First-principles data

1. LaMoN3 (Ama2): M06-2X theoretical minimum vertical band gap 4.709 eV
2. Ca2ZnSb2 (C2/m), +2% biaxial strain in the (010) plane, other dimensions held: r2SCAN (remark: doubtful: the gap is so narrow that the bands may be crossed or inverted) theoretical minimum vertical band gap 0.224 eV
3. BiF6HgLi (P3): AM05 theoretical minimum vertical band gap 3.776 eV
4. Al2Se3 (I41md): evGW0@r2SCAN theoretical minimum vertical band gap 4.238 eV [measured: Al2Se3 (wurtzite, P63mc): band gap 3.1 eV (298 K)]
5. ZnMoO4 (C2/c): HSE06 theoretical minimum vertical band gap 4.538 eV [measured: ZnMoO4 (wolframite, P2/c): band gap 3.22 eV]
6. InSbSSe2 (P3m1), sheet, 1 layer: HSEsol theoretical minimum vertical band gap 1.724 eV, harmonic mean of the directional hole effective masses 0.376 mₑ
7. AsNaSr (F-43m), (110) slab, 10.1 Å slab: PBEsol theoretical minimum vertical band gap 1.122 eV
8. Sn2Bi2Te5 (P-3m1): B3LYP theoretical minimum vertical band gap 1.165 eV
9. GaPS2Se2 (P1), lattice fixed to that of AlPS2Se2: MN12-SX theoretical minimum vertical band gap 3.437 eV
10. Cd2S2Se3Zn3 (Imm2), +1% (001) biaxial strain: HSE06 theoretical minimum vertical band gap 2.034 eV
11. TeO2 (Fdd2), +2% uniaxial strain along [010]: WC theoretical minimum vertical band gap 3.665 eV [measured: unstrained TeO2 (alpha-TeO2 (paratellurite), P41212): smallest direct gap 3.79 eV (powder, diffuse reflectance spectroscopy)]
12. C17H22O5S (P1): HSE06+D3(BJ) theoretical minimum vertical band gap 4.503 eV
13. GaIn2N3 (P-3m1), +1.5% uniaxial deformation along [0001]: PBEsol theoretical minimum vertical band gap 0.489 eV
14. ScAgHfS4 (Imma): HSE06 theoretical minimum vertical band gap 1.581 eV
15. AgO6Sb3 (P2/m), lattice fixed to that of AgBi3O6: HSE06 (remark: doubtful) theoretical minimum vertical band gap 0.685 eV
16. Cl5Fr4IK2 (P-3m1), external pressure of 4 GPa: r2SCAN theoretical minimum vertical band gap 3.721 eV